delafossite CuLaO2 [R-3m, no. 166] was studied in r²SCAN, where its computed VBM–CBM gap equals 2.8 eV. Rb4HgAs2 [R-3m] was studied in r²SCAN, where its computed VBM–CBM gap equals 0.9 eV. Within HSE06, magnesium ruthenium hydride (Mg2RuH6) [P-3, no. 147] is found to have a computed VBM–CBM gap of 4.1 eV. Within r²SCAN, hafnium tungsten nitride (HfWN) [P4/nmm, no. 129] is found to have a computed VBM–CBM gap of 0.0 eV. ditantalum silicide [I4/mcm, no. 140] (under 8 GPa pressure) was studied in LDA, where its computed VBM–CBM gap equals 0.0 eV. Experimentally, Ta2Si (I4/mcm) at ambient pressure has a band gap of 0 eV (metallic, no gap). Within HSE03, a sheet of MoO3 is found to have a computed VBM–CBM gap of 2.9 eV. Within PBE, KIF3 [P42/mmc, no. 131] is found to have a computed VBM–CBM gap of 2.5 eV. Within PBEsol, YSc2AlN4 [I4/mmm] (+3% uniaxial strain along [100], other dimensions held) is found to have a computed VBM–CBM gap of 0.3 eV. lithium copper titanium sulfide (Li2Cu2TiS4) [I-42m, no. 121] was studied in HSE06, where its computed VBM–CBM gap equals 2.7 eV. Within HSE06, B2OS2 [Cmcm, no. 63] is found to have a computed VBM–CBM gap of 3.8 eV. BaSb2O4 [P-1, no. 2] was studied in r2SCAN+rVV10, where its computed VBM–CBM gap equals 1.9 eV. potassium copper lanthanum chloride (K2CuLaCl6) [Fm-3m, no. 225] (under 4 GPa pressure) was studied in PBEsol, where its computed VBM–CBM gap equals 2.2 eV. indium oxide chloride [Pmmn, no. 59] was studied in DD-r2SCANH with spin-orbit coupling, where its computed VBM–CBM gap equals 5.5 eV. Within GW (G0W0@r2SCAN), rutile titanium(IV) oxide [P42/mnm, no. 136] is found to have a computed VBM–CBM gap of 3.4 eV. As measured, TiO2 (P42/mnm) has a band gap of 3.0 eV (rutile, bulk). lithium beryllium iodide (Li3Be2I7) [C2, no. 5] was studied in r2SCAN+rVV10, where its computed VBM–CBM gap equals 4.2 eV. rubidium sodium arsenide (RbNa2As) [Pmmn, no. 59] was studied in HSEsol, where its computed VBM–CBM gap equals 0.6 eV. Within LDA, tetragonal platinous sulfide is found to have a computed VBM–CBM gap of 0.5 eV. As measured, it has an optical gap of 0.8 eV (298 K). ThIr3B2 [P6/mmm] was studied in PBEsol, where its computed VBM–CBM gap equals 0.0 eV. In the lab, ThIr3B2 (P6/mmm) shows a band gap of 0 eV (a metal, no gap). Within HSE06@PBE, a sheet of BiInSe3 [R3m] (1 layer) is found to have a computed VBM–CBM gap of 1.8 eV. In the lab, BiInSe3 (alloy, R-3m) shows a band gap of 0.85 eV (film, optical). Within LAK, B2 CoAl [Pm-3m] is found to have a computed VBM–CBM gap of 0.0 eV. When it is measured, the band gap is 0 eV (metallic, no gap). calcium yttrium indium sulfide (Ca2YInS4) [Cmmm, no. 65] was studied in HSEsol, where its computed VBM–CBM gap equals 1.1 eV. Rh3Pt intermetallic [Pm-3m, no. 221] was studied in PBEsol, where its computed VBM–CBM gap equals 0.0 eV. LiMgVO4 [Cmcm] was studied in PBE0, where its computed VBM–CBM gap equals 5.7 eV. In experiments on LiMgVO4 (Cmcm), the band gap is 3.43 eV (powder, UV-Vis diffuse reflectance). Within PBE, PtAl2 [I4/mmm] is found to have a computed VBM–CBM gap of 0.0 eV. Experimentally, PtAl2 (Fm-3m) has a band gap of 0 eV (a metal, no gap). SrBa5C12O12N12 [R-3, no. 148] was studied in HSE06, where its computed VBM–CBM gap equals 6.0 eV. KBaPb6 intermetallic [Fm-3m, no. 225] was studied in r2SCAN+rVV10, where its computed VBM–CBM gap equals 0.0 eV. Within HSE06@PBE, cadmium zinc oxide (CdZn3O4) [Cm, no. 8] is found to have a computed VBM–CBM gap of 1.9 eV. In the lab, CdZn3O4 (alloy, P63mc) shows a band gap of 2.46 eV (film, near-band-edge luminescence). Within PBEsol, beryllium zinc sulfide (BeZn2S3) [P3m1, no. 156] is found to have a computed VBM–CBM gap of 2.7 eV. potassium dicyanamide [C2/m, no. 12] was studied in HSE06+D3, where its computed VBM–CBM gap equals 3.9 eV. lithium silver gold telluride (Li3Ag9Au4Te8) [C2, no. 5] was studied in r2SCAN+rVV10, where its computed VBM–CBM gap equals 0.4 eV. Sr3Mn2O8 [R-3m] was studied in r2SCAN+U, where its computed VBM–CBM gap equals 2.2 eV. potassium copper oxide (KCuO) [I4/mmm, no. 139] was studied in HSE06, where its computed VBM–CBM gap equals 2.9 eV.